Calculated properties

| compound | symmetry | case | method | remark | result | observed |
|---|---|---|---|---|---|---|
| Rb₂SeI₄ | I4/mmm | lattice parameters set to K₂SeI₄ values | SevenNet-0 (machine-learned potential) | - | lowest zone-center optical phonon frequency (negative if imaginary) 20.33 1/cm | - |
| roaldite (Fe₄N) | - | - | r²SCAN | - | N local moment 0.07 μB | - |
| Mn₄Se₂S₃ | C2/m | - | r²SCAN | - | magnetic moment per atom 0.00 μB/atom | - |
| Ba3SiO5 | P-43m | - | GGA-PBEsol | - | static dielectric constant 16.0 | - |
| YCu₃S₃ | R3̄ | - | r²SCAN | - | m_n* parallel to the (001) plane 0.86 mₑ; effective electron mass in the c direction 0.80 mₑ | - |
| Mg6MnSe8 | Fm-3m | - | r²SCAN | without LO-TO splitting | ω_max(Γ) 337 1/cm | - |
| Bi₁₇W₃O₃₃ | P1 | - | r2SCAN+U | - | Bi 6s electron count per atom (filled states) 1.7; barycentre of the filled part of the Bi 6s band referenced to the valence band edge E_v -9.75 eV; Bi 6p electron count per atom (filled states) 1.4; barycentre of the filled part of the Bi 6p band referenced to the valence band edge E_v -4.83 eV; W 5d electron count per atom (filled states) 3.1; barycentre of the filled part of the W 5d band referenced to the valence band edge E_v -5.59 eV | - |
| HfNiRhCu | Pmmm | - | r²SCAN | - | volume-specific absorption cross-section σ_abs/V of a small sphere in H₂O (400–700 nm) 8.4 μm²/μm³; volume-specific absorption cross-section σ_abs/V of a small sphere in H₂O (700–1350 nm) 1.7 μm²/μm³ | - |
| TiCl₃ | C2/c | - | r2SCAN+U+rVV10 | - | intralayer electron effective mass 11 mₑ; DOS effective mass m_d* of the conduction band 8.7 mₑ; N_c at 300 K 6.4e+20 cm^-3; energy offset of the next same-spin conduction band 0.00 eV; valence band DOS mass 15 mₑ; valence-band effective DOS at 300 K 1.4e+21 cm^-3 | - |
| Zn(BF₄)₂ | C2/c | - | r2SCAN+rVV10 shifted to the HSE06 gap | - | n_∞ 1.38; ε_∞ 1.89; 589 nm refractive index 1.38; static electronic birefringence 0.017; birefringence at 589 nm 0.017; Abbe no. 140 | - |
| TaAu | P4/nmm | - | AM05 | doubtful: it includes the strain energy of another functional's geometry | ΔH_f -0.11 eV per atom | - |
| MoPt₂Si₃/α-Ga₂O₃(112̄0) interface | - | - | r²SCAN | - | areal energy density of the interface -0.97 J m-2 | - |
| CrRu6Ir2 | C2/m | - | r²SCAN | - | electric field gradient V_zz at Cr -1.47 ×10²¹ V/m²; EFG asymmetry parameter η at the Cr site 0.55; abs(C_Q) for Cr 5.35 MHz; highest Cr NQR frequency 2.80 MHz | - |
| trirutile Cr₂MoO₆ | - | gap: G0W0, wavelength: 589, thickness: 500 | r2SCAN+U with independent particles and G0W0's gap, where absorption reaches 1 per μm | by direct transitions alone, 0.41 eV above the indirect gap | photon energy at α = 1 × 10⁴ cm⁻¹ 1.60 eV | - |
| Rb₂GeCl₆ | Fm3̄m | - | r2SCAN+rVV10 shifted to the HSE06 gap | - | energy at which direct absorption first reaches 10 per micrometre 4.66 eV; α_dir(589 nm) 0.00 per μm; theoretical maximum power conversion efficiency of a 0.5 μm thick solar cell from direct absorption 0.2 % | - |
| CaPd₇Au₄ | P1̄ | - | r²SCAN | - | density of states at the Fermi energy 0.37 per eV per atom | - |
| CdZn3Se3Te | Pmm2 | +2.4% uniaxial strain along [010] | GGA-PBEsol | - | atomic volume 25.3 A^3/atom | - |
| YNi₄Si | Cmmm | - | r²SCAN | - | a-axis lattice constant 5.028 Å; lattice constant b 8.116 Å; cell length c 3.911 Å; mass density 7.319 g/cm^3; nearest-neighbor distance averaged over all atoms 2.428 Å | - |
| Mn₃GeO₄ | Pmn2₁ | - | r2SCAN+U | - | C44 2.3 GPa; C55 14.1 GPa; C66 33.6 GPa | - |
| Li₂AgSbS₄ | I4̄ | temp. 300 K | r²SCAN | - | upper cut-off frequency enclosing 50% of the integrated spectral thermal conductivity κ(ω) for 100 nm grains 31 1/cm; upper cut-off frequency enclosing 90% of the integrated spectral thermal conductivity κ(ω) for 100 nm grains 124 1/cm | - |
| vacancy-ordered double perovskite Rb₂SnCl₆ | - | +2% axial strain in the [001] direction | r²SCAN | - | lowest zone-center optical phonon frequency (negative if imaginary) 18.35 1/cm; direction-averaged optical dielectric constant 2.722; long-wavelength index of refraction (isotropic average) 1.650 | unstrained Rb2SnCl6 (Fm-3m): refractive index = 1.665 (powder, at 589 nm, grain immersion in white light) |
| AgMnZrS₄ | Imma | - | r²SCAN | - | electric field gradient V_zz at Zr 6.98 ×10²¹ V/m²; EFG asymmetry parameter η at the Zr site 0.10; abs(C_Q) for Zr 29.7 MHz; highest Zr NQR frequency 8.90 MHz | - |
| Na2PuO2Cl4 | C2/m | - | r²SCAN | - | Pu local moment 1.61 μB; O local moment -0.10 μB | - |
| SiBr₂Cl | C2/m | - | HSE06 | - | atomic volume 42.2 A^3/atom | - |